* Fe₁₄ZnGa (Cmmm, no. 65): r²SCAN electrons per atom (filled shells, Ga 4p) 3.0, band centre from the Fermi level (filled shells, Ga 4p) -3.96 eV
* tungsten(VI) oxytetrafluoride (P1̄, no. 2): optB88-vdW volume 14.3 Å³ per atom; vs experiment: WOF4 (C2/m): volume 14.86 Å³/atom (diffraction)